Calculated properties

Within r2SCAN+U, uranium plutonium oxide (U$_2$PuO$_6$) in No. 71 is found to have a U 6d PDOS per atom integrated over occupied states of 1.4, a uranium 6d band centre (filled states only, valence band top at zero) of -5.12 eV, a U 5f PDOS per atom integrated over occupied states of 2.7, a uranium 5f band centre (filled states only, valence band top at zero) of -1.25 eV, a Pu 6d PDOS per atom integrated over occupied states of 1.3 and a plutonium 6d band centre (filled states only, valence band top at zero) of -5.03 eV.
Within HSE06 + SOC, electrons in Y$_3$SbO$_7$ in No. 63 is found to have a S (300 K, doping 1e+18 cm⁻³) of -415 μV/K, a S (300 K, doping 1e+19 cm⁻³) of -223 μV/K and a S (300 K, doping 1e+20 cm⁻³) of -75 μV/K.
Within HSE06 + SOC, holes in BaCuSF in No. 129 is found to have a S (900 K, doping 1e+18 cm⁻³) of 731 μV/K, a S (900 K, doping 1e+19 cm⁻³) of 533 μV/K, a S (900 K, doping 1e+20 cm⁻³) of 334 μV/K and a S (900 K, doping 1e+21 cm⁻³) of 142 μV/K.
Within r2SCAN and r2SCAN+rVV10, elpasolite Cs$_2$NaSmCl$_6$ (remark: has imaginary modes) is found to have a highest polar LO phonon frequency of 298 1/cm.
Within r2SCAN meta-GGA, In2HfO5 in Cmcm is found to have a wavenumber of the lowest-lying optical phonon at the Brillouin zone centre (negative if imaginary) of 77.54 1/cm, an orientation-averaged phonon thermal conductivity at 300 K of 7.484 W/(m·K) and a κ$_l$,avg (300 K, no isotope scattering) of 7.493 W/(m·K).
lanthanum cadmium aluminum germanide (La$_3$CdAl$_3$Ge$_2$) in No. 189 was studied in HISS+SOC, where its calculated band-gap energy equals 0.00 eV.
Within r2SCAN+D3(BJ)-ATM, sodium lithium uranium oxide (Na$_2$Li$_4$UO$_6$) in No. 164 is found to have a ΔE$_f$ of -2.30 eV per atom.
Within GGA-PBEsol, nickel palladium copper phosphide (NiPd$_2$Cu$_3$P$_6$) in No. 148 is found to have a polycrystalline longitudinal elastic wave velocity v$_l$ of 5.345 km/s, a transverse sound velocity v$_t$ of the polycrystalline aggregate of 2.212 km/s and a Θ$_D$ (elastic) of 308.2 K.
Within HSE06 + SOC, electrons in Tl$_4$GeS$_4$ in No. 9 is found to have a largest ratio of power factor to scattering time at 300 K of 12 ×10¹⁰ W/(m K² s), a largest ratio of power factor to scattering time at 600 K of 24 ×10¹⁰ W/(m K² s) and a largest ratio of power factor to scattering time at 900 K of 30 ×10¹⁰ W/(m K² s).
calcium manganese titanium oxide (Ca$_2$MnTiO$_6$) in No. 87 was studied in r2SCAN+U and HSE06 (remark: has imaginary modes), where its ε$_∞$ equals 5.71, its refractive index n equals 2.39, its birefringence equals 0.012, its normal-incidence reflectivity from ε$_∞$ equals 0.168, its electronic polarizability α$_e$ equals 15.7 Å³ per formula unit and its highest polar LO phonon frequency equals 835 1/cm.
Mn$_2$Fe$_3$ intermetallic in No. 15 was studied in r2SCAN meta-GGA, where its worst-axis resistivity scaling figure of merit ρ$_0$ × λ equals 13.4 ×10⁻¹⁶ Ω m² and its transport spin polarisation equals 83 %.
silver sulfide (Ag$_5$S) in No. 65 was studied in r2SCAN meta-GGA, where its bare Drude plasma energy equals 4.84 eV, its minimum unscreened plasma energy over polarizations equals 4.29 eV, its lowest plasmon energy equals 11.02 eV, its total solar absorptance of an opaque surface equals 47 %, its T$_{lum}$ (film thickness 10 nm) equals 29 % and its bandwidth of hyperbolic dispersion equals 0.00 eV.
bismuth niobium oxide (Bi$_5$Nb$_3$O$_{15}$) in No. 30 was studied in HSE06+D3, where its ΔE$_f$ equals -1.93 eV per atom.
nickel sulfide (NiS$_2$) in No. 14 was studied in r2SCAN+rVV10, where its average Bader charge of Ni equals 0.58 e and its average Bader charge of S equals -0.29 e.
Within r2SCAN+rVV10, aluminum selenide (Al$_2$Se$_3$) in No. 11 is found to have a V/N of 26.2 Å³/atom. Measurements on Al2Se3 (Cc) find a volume of 24.63 Å³/atom (diffraction).
Within r2SCAN and HSE06, gold iridium fluoride (AuIrF$_6$) in No. 2 is found to have a static relative permittivity of 6.7.